LaY5Se6 [C2/m] / r2SCAN / cell volume per atom 25 Å³ per atom
Cu5Ge [R32] / r2SCAN / bulk elastic modulus 151 GPa
K2Zr2O5 [Pnna] / a fit to the RPA's screening (on r2SCAN's bands) / inverse screening length 1.36 Å⁻¹
monoclinic Pd4TiZr2P4 [Pm] / r2SCAN / single-crystal elastic constant C44 77.2 GPa / single-crystal elastic constant C55 62.4 GPa / single-crystal elastic constant C66 85.4 GPa / single-crystal elastic constant C15 7.3 GPa / single-crystal elastic constant C25 -7.8 GPa / single-crystal elastic constant C35 8.6 GPa
La2WO6 [Pmn21], interstitial La / r2SCAN with HSE06 band edges (remark: further charges may be stable) / no. of unpaired electrons for defect charge +3 0.00 / no. of unpaired electrons for defect charge +2 1
Sr2YTaO6 [Fm-3m] / r2SCAN / average Bader volume of Sr 17.9 Å³ / average Bader volume of Y 11.4 Å³ / average Bader volume of Ta 8.7 Å³ / average Bader volume of O 14.9 Å³
Fm-3m Al(111) on P63/mmc MgMoN2(10-14), fit 2 / r2SCAN+rVV10 with HSE06 band edges (remark: this method failed a lab check: a barrier's change between two metals on one substrate) / n-type Schottky barrier height 0.896 eV / p-type Schottky barrier height 0.383 eV
monoclinic Be2Si2P3As [Pm], P1 ordering, 50% unlike pairs / MN15 / calculated bandgap 2.2 eV
orthorhombic Hf3GeC [Cmcm], in the Hf3SiC lattice / PBEsol / lowest Γ-point phonon frequency excluding acoustic modes (imaginary reported as negative) 93.00 1/cm
tetragonal SnNi2Dy2 [P4/mbm] / r2SCAN / width of the photon-energy range with hyperbolic dispersion 0.00 eV / average interband ε₂ between 800 and 2500 nm 38
KH2PO2 [C2/c] / r2SCAN / dimensionless Fröhlich coupling strength for electrons 5.04 / electron polaron binding energy 203 meV / dimensionless Fröhlich hole–phonon coupling constant 9.72 / mean LO phonon frequency ω_LO 38 meV
monoclinic Al2CuPd8 [C2/m] / r2SCAN / G-modulus 49.1 GPa / Young's modulus E 134 GPa / lateral contraction ratio ν 0.37 / density 10.2 g/cm3 / hydrostatic bulk modulus 172 GPa / universal anisotropy 1.7
trigonal Pb2CaRb3F9 [P-3m1] / r2SCAN / ΔE(VB1–VB2) 1.97 eV
monoclinic V4Ta2Ge3N3 [C2/c] / r2SCAN / DOS at E_F with SOC 0.51 per eV per atom
trigonal TlKGeF6 [P312] / r2SCAN shifted to the HSE06 gap / direct-transition absorption onset at α = 1 × 10⁴ cm⁻¹ 6.47 eV / calculated onset energy in excess of the band gap E_g 0.15 eV / direct-transition absorption onset at α = 10 × 10⁴ cm⁻¹ 6.83 eV / direct absorption coefficient at 589 nm 0.00 per μm / ideal solar conversion efficiency of a 0.5 micron thick PV cell without phonon-assisted absorption 0.0 %
monoclinic Zn3MgO4 [Cm], at T = 600 K / r2SCAN / Λ_median of heat-carrying phonons 45 nm / median phonon group velocity (heat-carrying modes) 2.8 km s⁻¹ / median relaxation time of heat-carrying phonons 15 ps
orthorhombic CoMgBO4 [Pnma] / r2SCAN+U / energy above the convex hull 0.0 meV per atom / density 4.35 g/cm3
Ag2AlGeSe4 [I-4] / r2SCAN+rVV10 / d_NN(Al–Se) 2.40 Å / d_NN(Ge–Se) 2.54 Å / d_NN(Ag–Se) 2.62 Å
rhombohedral Pt2TiSe3S3 [R3], 1:1 superlattice / HSE06+D3 / calculated bandgap 1.6 eV
tetragonal niobium dioxide [I41/amd] / PBEsol / cell volume per atom 12 Å³ per atom [measured: NbO2 (I41/a): volume = 11.59 Å³/atom (diffraction)]
cubic GaCuPdTi [F-43m] / r2SCAN / density of states at the Fermi energy 0.43 per eV per atom
Nb2Al0.75In0.25C [P63/mmc], randomly mixed alloy / r2SCAN / ΔH_f -0.6 eV per atom
monoclinic ZrIn2BaCl8 [P2/m] / r2SCAN+rVV10 / energy above the convex hull 92 meV per atom / E_coh 3.94 eV per atom / density 3.31 g/cm3
orthorhombic Rh4La3P4 [Immm] / r2SCAN (remark: metallic, and in good metals electrons carry most of the heat) / Pugh ratio (K/G) 2.05 / longitudinal sound velocity v_L 5.41 km s⁻¹ / transverse acoustic velocity 2.94 km s⁻¹ / average elastic wave velocity v_m 3.28 km s⁻¹ / θ_D 369 K / κ_ph,min 0.89 W/(m·K)
orthorhombic AlMnSi2 [Cmcm] / r2SCAN / cell volume per atom 13 Å³ per atom
CaNiIn4 [Cmcm] / r2SCAN / maximum ρλ over the transport axes 22.9 ×10⁻¹⁶ Ω m²
orthorhombic strontium molybdate [Cmcm] / r2SCAN / dimensionless Fröhlich coupling strength for electrons 4.18 / electron polaron binding energy 204 meV / effective mass of the electron polaron 4.4 m_e / dimensionless Fröhlich hole–phonon coupling constant 7.40 / mean LO phonon frequency ω_LO 46 meV
triclinic Cr3CoY4O12 [P-1] / r2SCAN+U / one-dimensional r.m.s. amplitude of vibration of yttrium atoms at 0 K 0.035 Å / one-dimensional r.m.s. amplitude of vibration of cobalt atoms at 0 K 0.033 Å / one-dimensional r.m.s. amplitude of vibration of chromium atoms at 0 K 0.034 Å / one-dimensional r.m.s. amplitude of vibration of oxygen atoms at 0 K 0.053 Å
Ta2PdSi2 [P4/mbm] / PBEsol / cell volume per atom 15 Å³ per atom
BaBPO5 [P3121] / HSE06 / optical permittivity ε_opt 2.69 / refractive index n 1.64 / optical birefringence 0.031 / sub-bandgap reflectance 0.059 / electronic polarizability volume 8.86 Å³ per formula unit
tetragonal Cu4Pd15Mg [P4/mmm] / r2SCAN / perceptual lightness L* 85 / color coordinate a* 1 / yellowness (b*) 3 / CIE 1976 a,b chroma 3
GaB2As3 [P63mc] / HSE06 / calculated bandgap 0.6 eV